First-principles data

Calculations on Pt2Zr2Mg [P4/mbm] with DFT (r2SCAN) yield a C11 of 185 GPa, a C12 of 126 GPa, a C13 of 120 GPa, a C33 of 205 GPa, a C44 of 55.9 GPa and a C66 of 71.1 GPa.

With rigid-ion Morse (force field), we obtain for Al2SrO4 [Ama2] (remark: without LO-TO splitting) a maximum zone-center phonon frequency (no LO-TO splitting) of 868 cm⁻¹.

Calculations on I4/mmm SnF4(001) on P63/mmc WSe2(0001), fit 2 with r2SCAN+rVV10 with HSE06 band edges yield a valence band offset E_v(SnF4) − E_v(WSe2) of -5.27 eV and a conduction band offset E_c(SnF4) − E_c(WSe2) of -1.15 eV.

Calculations on ZnGeN2 [R-3m] with DFT (PBEsol) (remark: doubtful) yield an average ε_∞ of 8.655 and a mean long-wavelength refractive index of 2.942. In the lab, ZnGeN2 (alloy, P63mc) shows a refractive index of 2.35 (film, at 632.8 nm, rutile prism coupling).

Calculations on CrAgRb2I6 [P-3m1] with DFT (r2SCAN) yield a formation energy per atom of -1.1 eV atom⁻¹.

Calculations on CuPt2Mn [I4/mmm] with DFT (r2SCAN) yield a largest on-site spin moment (sphere-integrated) of 3.97 μ_B.

With PBEsol + SOC, we obtain for NiAs-type IrSb a Drude plasma energy of 6.2 eV, an rms Fermi velocity of 0.75 ×10⁶ m/s, an Allen–Dynes logarithmically averaged phonon energy of 7.8 meV, a λ-weighted rms phonon frequency √⟨ω²⟩ of 10 meV, a λ⟨ω²⟩ of 100 meV² and an energy below which phonons contribute 50% of the EPC constant λ of 6.8 meV.

Calculations on Ni9FeCr2 [P4/mmm] with r2SCAN + SOC yield a magnetic anisotropy constant K of -0.26 MJ/m³, a MCA energy of -0.027 meV per magnetic atom and a spin magnetization of 1.17 T.

Calculations on TaSb [P213] with r2SCAN+SOC yield a volume of 20 Å³/atom.

With DFT (r2SCAN), we obtain for Ag2HgSiS4 [Pmn21] (remark: signs depend on the cell's orientation) a r33^el of -3.12 pm/V, a r13^el of 1.19 pm/V, a r51^el of 1.12 pm/V, a r23^el of 1.22 pm/V and a r42^el of 1.11 pm/V.

With DFT (r2SCAN), we obtain for Sc8CS4 [R-3m] a reflectance (λ = 450 nm) of 37 %, a reflectance (λ = 550 nm) of 47 %, a reflectance (λ = 633 nm) of 49 % and a reflectance (λ = 650 nm) of 49 %.

Calculations on Pu3RbI8 [R-3m] with r2SCAN+rVV10 yield a computed energy gap including spin-orbit interaction of 0.00 eV.